rhombohedral KLiTlAs [R3m, rhombohedral] by mBEEF => V/N 28 A^3/atom
orthorhombic YNiGe3 [Cmmm, orthorhombic] by BEEF-vdW => V/N 19 A^3/atom
tetragonal BaPd2InAl [P4/nmm, tetragonal] by r2SCAN meta-GGA => V/N 23 A^3/atom
tetragonal Zr8Cu [I4/mmm, tetragonal] by r2SCAN+D3(BJ) => V/N 21 A^3/atom
monoclinic Cs3SbS4·H2O [P2_1/c, monoclinic] by r2SCAN+rVV10 => V/N 28 A^3/atom
monoclinic Ba4AsH5 [C2/m, monoclinic] by r2SCAN+rVV10 => V/N 25 A^3/atom
YAlO3 [Pnma] by BLYP => V/N 11 A^3/atom; vs measured: YAlO3 (P63/mmc): volume 12.34 Å³/atom (diffraction)
tetragonal Au2Cu2O3 [I4_1/amd, tetragonal] by MACE-MPA-0 (machine-learned potential) => V/N 14 A^3/atom